Simulation summary

| Compound | Symmetry | System | Functional | Remark | Result | experimental value |
|---|---|---|---|---|---|---|
| barium cadmium antimonide BaCdSb | C2/m | temperature: 1200 | PET-MAD, by classical dynamics at 300 K | - | linear thermal expansion at 300 K in dynamics under a universal potential 21.1 10⁻⁶/K | - |
| CoTiSn intermetallic | P63/mmc | +0.5% equibiaxial strain in (10-10) | PET-OMAD-S (machine-learned potential) | - | energy relative to the unstrained cell 0.436 meV/atom; mean in-plane stress, positive in tension 0.873 GPa | - |
| iron palladium fluoride FePdF5 | P-1 | - | hybrid DFT (HSE06) | - | computed least direct gap 4.07 eV | - |
| Th2Sb2AsS | Pmma | - | r2SCAN+rVV10 | - | magnetic moment 0.0 μB/atom | - |
| (NH4)2B4O7·2H2O | Fdd2 | - | hybrid DFT (HSE06) | - | computed band gap 6.4 eV | - |
| potassium cobalt fluoride KCoF4 | P4/mbm | - | r2SCAN+U | - | density 3.34 g/cm³; energy above competing phases 32 meV/atom | - |
| ZnTe | F-43m | at 1.5 GPa | DFT-PBEsol | - | electron effective mass 0.09 m_e | ZnTe (F-43m) at ambient pressure: electron mass 0.13 m_e |
| LaNi2Pt3 intermetallic | P6/mmm | - | DFT (r2SCAN) | the magnetic order is undecided | magnetic moment 0.0 μB/atom | - |
| rock-salt ScS | - | - | DFT-PBE | - | density of states within about 0.2 eV of the Fermi level 0.540 states/eV per atom; mean Fermi velocity 7.165 10⁵ m/s; Drude plasma energy (mean over directions) 6.773 eV; resistivity times mean free path, ρλ (mean over directions) 8.427 10⁻¹⁶ Ω m² | - |
| D022 Al3Ti | - | +1.5% equibiaxial strain in (001) | DFT-PBEsol | - | lowest optical phonon at the zone centre (negative if imaginary) 198.3 cm⁻¹; resistivity from phonons at 300 K (in the basal plane) 11.57 μΩ cm; resistivity from phonons at 300 K (along c) 11.91 μΩ cm; electron-phonon coupling constant λ 0.178; electrons' mean free path at 300 K 13.24 nm | Al3Ti (I4/mmm): resistivity 20 μΩ cm (film, approximate value) |
| TiTaGe2 | Pmmm | - | DFT-PBEsol | - | density of states within about 0.2 eV of the Fermi level 0.705 states/eV per atom; mean Fermi velocity 3.948 10⁵ m/s; Drude plasma energy (mean over directions) 5.554 eV; resistivity times mean free path, ρλ (mean over directions) 9.275 10⁻¹⁶ Ω m² | - |
| NaTmTl2 intermetallic | Fm-3m | - | DFT (r2SCAN) | - | formation energy -0.3 eV/atom | - |